Task: estimate the HSE06 with spin-orbit coupling result for K2PtAs2 [Cmcm].
Answer: calculated band-gap energy 0.96 eV

Task: estimate the HSEsol result for Cd2RaAs2 [No. 139].
Answer: calculated band-gap energy 0.48 eV

Q: What does r²SCAN give for a (001) slab of Sn2AgLi2 (about 10 Å thick (on the ordered crystal's own axes), with Cd for the outermost Li)?
A: The calculated band-gap energy is 0.00 eV.

Q: What does HSE06 give for Dy2TeO6 [No. 150] (remark: 4f levels left out)?
A: The calculated band-gap energy is 5.14 eV.

Q: What does r²SCAN give for Cs2CoH5 [Fmm2]?
A: The calculated band-gap energy is 1.03 eV.

Q: What does PBE give for MnMgLi2F6 [No. 146]?
A: The calculated band-gap energy is 3.09 eV.

Task: estimate the r²SCAN result for MoTlF6 [No. 12].
Answer: calculated band-gap energy 0.48 eV

Task: estimate the PBEsol result for YLa [No. 141].
Answer: calculated band-gap energy 0.00 eV
Experimentally, YLa (phase not stated) has a band gap of 0 eV (a metal, no gap).

Q: What does PBEsol give for NbTaO5 [No. 11] (at 16 GPa)?
A: The calculated band-gap energy is 2.21 eV.

Task: estimate the PBE result for half-Heusler NiHfSi (at 4 GPa).
Answer: calculated band-gap energy 0.71 eV

Task: estimate the r²SCAN+U result for delafossite CuAlO2 [R-3m].
Answer: calculated band-gap energy 2.25 eV

Q: What does HSE06 give for B1 LiH?
A: The calculated band-gap energy is 3.99 eV.

Q: What does GLLB-SC give for chalcopyrite-type NaPN2 (+1.5% biaxial strain in the (001) plane)?
A: The calculated band-gap energy is 7.62 eV.

Task: estimate the HSE06 result for GeSiO4 [No. 5].
Answer: calculated band-gap energy 5.67 eV

Task: estimate the r²SCAN+rVV10 result for CsAuCl4 [C2/c].
Answer: calculated band-gap energy 2.00 eV

Task: estimate the r²SCAN result for CoTa2B5 [No. 63].
Answer: calculated band-gap energy 0.00 eV

Q: What does PBE give for GdPd4Tl3 [Im-3m]?
A: The calculated band-gap energy is 0.00 eV.

Task: estimate the r²SCAN+rVV10 result for NaRbTe [No. 62].
Answer: calculated band-gap energy 2.60 eV

Q: What does GFN1-xTB (tight binding) give for cubic BAs [F-43m]?
A: The calculated band-gap energy is 1.25 eV.
Experimentally, it has a band gap of 1.81 eV (cubic).

Task: estimate the r²SCAN+U+rVV10 result for NiHPO4·3H2O [No. 1].
Answer: calculated band-gap energy 4.55 eV

Q: What does HSE06 give for GaSeBr [No. 14]?
A: The calculated band-gap energy is 3.38 eV.

Task: estimate the HSE06 result for CsGeBr2Cl [Cm].
Answer: calculated band-gap energy 1.77 eV

Task: estimate the HSE06 result for Ag2KPS4 [No. 121].
Answer: calculated band-gap energy 2.22 eV
In the lab, it shows an optical gap of 2.92 eV (at an unstated temperature, from a Tauc plot).

Q: What does rVV10 give for Ge2As2Te5 [P-3m1] (P-3m1 order with 29% unlike pairs)?
A: The calculated band-gap energy is 0.31 eV.

Q: What does GW (G0W0 from PBEsol) give for CaF2 [No. 136]?
A: The calculated band-gap energy is 10.32 eV.
When CaF2 (Fm-3m) is measured, the band gap is 12.0 eV (298 K).

Task: estimate the PBEsol result for K4HF3 [No. 221].
Answer: calculated band-gap energy 4.11 eV

Task: estimate the revTPSS result for Al2GaN3 [No. 139] (+3% uniaxial strain along [100]).
Answer: calculated band-gap energy 2.50 eV
Experimentally, Al2GaN3 (alloy, P63mc) has a band gap of 4.87 eV (film, optical transmittance and reflectance).

Q: What does r²SCAN+rVV10 give for Sr3As10P4 [No. 14]?
A: The calculated band-gap energy is 1.51 eV.

Q: What does HSE06 give for Os2RaO6 [No. 227]?
A: The calculated band-gap energy is 1.68 eV.

Task: estimate the WC result for Al3AsSb2 [No. 115].
Answer: calculated band-gap energy 0.68 eV

Q: What does HSE06 give for InIrTaLi [No. 216]?
A: The calculated band-gap energy is 1.56 eV.

Q: What does HSE06 give for In2Si2O7 [C2/m]?
A: The calculated band-gap energy is 4.75 eV.